Computed values

C<sub>4</sub>TaV<sub>3</sub> [Pm-3m] by PET-OMAD-S (machine-learned potential) => volume 9.4 A^3/atom
NiRuZr<sub>4</sub> [I422] by DFT-r2SCAN => volume 19.3 A^3/atom
rocksalt magnesium sulfide [Fm-3m] by DFT-PBEsol => volume 17.4 A^3/atom [expt.: volume 17.61 Å³/atom (diffraction)]
Er3Co2Ge4 [C2/m] by DFT-r2SCAN => volume 18.2 A^3/atom
CMo<sub>2</sub>Rh [P6<sub>3</sub>/mmc] by DFT-PBEsol => volume 12.7 A^3/atom
IrZn<sub>2</sub>Sb [C2/m, #12] by r2SCAN+rVV10 => volume 17.1 A^3/atom
Ag<sub>3</sub>O<sub>4</sub>Sb [P-43n] by TM => volume 15.1 A^3/atom
Fe<sub>2</sub>Ga<sub>3</sub> [P-3m1] by DFT-r2SCAN => volume 14.7 A^3/atom